Computed values

formula	space group	system	lab value	method	result
Al3CrO6	No. 7	at 600 K	-	r2SCAN+U	phonon frequency below which 50% of the heat is carried for a grain size of 100 nm 161 cm⁻¹; phonon frequency below which 90% of the heat is carried for a grain size of 100 nm 374 cm⁻¹
Mg2CdZnS4	No. 121	-	-	r2SCAN	electronic part of the relative permittivity (εel) 4.54; ε_ionic 2.94; optical refractive index 2.13; birefringence 0.030; optical reflectivity at photon energies below Eg 0.130; electronic contribution to the polarizability 23.2 Å³ per formula unit
Ni2B	No. 140	at 3 GPa	-	HSE06	lowest q = 0 optical phonon frequency ν_opt (minus sign if imaginary) 143.5 cm⁻¹
Cs2NaC6N9 (11-20)	No. 176	outermost layer N, subsurface N, 4 C (out of C4N4), 4 N (out of C4N4) and N	-	r2SCAN	surface energy σ 0.2 J/m²
fcc Au(111)/cubic ZnS(111)B, lattice match 3	-	-	-	r2SCAN+rVV10	minimum distance across the interface d_min 2.47 Å; interfacial dipole 0.450 eV
Ti5MnAl2	No. 139	-	-	r2SCAN	E_form -0.2 eV/atom
monolayer MoTe2 on NbN(100)	-	-	-	r2SCAN+rVV10	interlayer distance 2.94 Å; work function Φ of the contact 3.13 eV; VL shift on addition of the two-dimensional layer 0.801 eV
alpha-quartz SiO2	P3221	F on O's site next to Mg on Si's site	-	PBE0	complex binding energy (> 0 is attractive) for F_O• + Mg_Si′ → (F_O–Mg_Si)× 3.06 eV; complex binding energy (> 0 is attractive) for F_O• + Mg_Si′′ → (F_O–Mg_Si)′ 4.14 eV
Sr2CoTeO6	P21/c	-	ordered moment = 2.15 μB (for Co, 2.9 K, neutron powder diffraction)	HSE06	highest Co on-site moment magnitude within atom-centered spheres 2.63 Bohr magnetons
Y4Ir3	No. 166	-	-	r2SCAN	CIE L* 78; a* 0.00; CIELAB b* (+ yellow, − blue) 13; chroma C* 13
TaCrAlC	P63mc	(10-10) surface, 7.7 Å film	-	HSE06	work function 4.4 eV
Sr2P2S6	No. 14	P 2p photoelectron line, reference: CoP, in space group 62	-	r2SCAN	binding energy EB (E_VBM = 0) 130.32 eV; core-electron binding energy shift (ΔCEBE) 0.82 eV; initial-state contribution to the core-level shift -0.38 eV; final-state screening contribution to the chemical shift 1.20 eV
SrNb2O4	Pbcm	-	-	HSE06	calculated Eg (direct) 2.29 eV; calculated band gap including spin-orbit coupling 1.94 eV
ZrV2F8	C2/m	-	-	r2SCAN+U shifted to the HSE06 gap	lowest photon energy with direct absorption coefficient α_dir ≥ 1 μm⁻¹ 3.37 eV; calculated blueshift of the absorption onset from the bandgap 0.38 eV; lowest photon energy with direct absorption coefficient α_dir ≥ 10 μm⁻¹ 3.41 eV; direct-transition absorption coefficient α(589 nm) 0.00 per μm; maximum theoretical PV efficiency for a 0.5-micrometer-thick absorber (direct absorption only) 1.8 %
NaCdIrH6	No. 216	on the lattice of NaMgIrH6	-	HSE06	calculated minimum direct band gap 4.998 eV
TiNiAs	No. 62	-	-	r2SCAN	plasma energy ħω_p 2.1 eV; Fermi-surface rms of the electron group velocity 0.19 ×10⁶ m/s; electronic density of states N(EF) for both spin directions 0.65 per eV per atom; λep 0.41; λtr 0.42; phonon energy at 50% of the integrated transport EPC strength λtr 18 meV
Co14NiGe	No. 38	-	-	r2SCAN+SOC	MAE per unit volume 0.13 MJ/m³; magnetocrystalline anisotropy energy 0.0095 meV per magnetic atom; κ (magnetic hardness) 0.24; upper bound on (BH)_max 234 kJ/m³; net spin magnetization 1.69 T
ZnMoN2	No. 186	at 300 K	-	r2SCAN	cubic force at classical thermal amplitudes (% of harmonic) 11; percentage share of four-phonon interactions in the scattering of heat-conducting phonons 8; percent of lattice heat conduction due to interband phonon tunneling 1
RbTaO3	No. 221	-	-	HSE06+BSE	refractive index at λ = 589 nm from the Bethe–Salpeter equation 2.439
Ni3AgSb2Bi	Cm	-1.5% uniaxial strain along [001]	-	PBEsol+DMFT	largest lasting magnetic moment of any d shell in the paramagnetic regime 0.041 Bohr magnetons; largest instantaneous d-electron local moment 0.952 Bohr magnetons; mass enhancement m*/m 1.190
NaSrInF6	P312	at 5 GPa	-	HSEsol	calculated minimum direct band gap 7.959 eV
NaAuUS3	No. 63	-	-	r2SCAN	energy above the ground-state hull 52 meV/atom; cohesion energy 4.43 eV/atom; crystallographic density Dx 6.37 g cm⁻³; E_form (SOC) -1.283 eV/atom
PbBrI	No. 11	-2% biaxial strain in the (100) plane	-	rVV10	lowest q = 0 optical phonon frequency ν_opt (minus sign if imaginary) 19.60 cm⁻¹
LaAu2O4	No. 15	-	-	r2SCAN	frequency of the highest phonon mode 592 cm⁻¹; frequency of the uppermost LO branch as q → 0 592 cm⁻¹; centroid of the phonon DOS 281 cm⁻¹; Debye temperature from the first moment of the phonon density of states 539 K; largest gap in the phonon spectrum 21 cm⁻¹; energy of zero-point lattice vibrations 52.3 meV/atom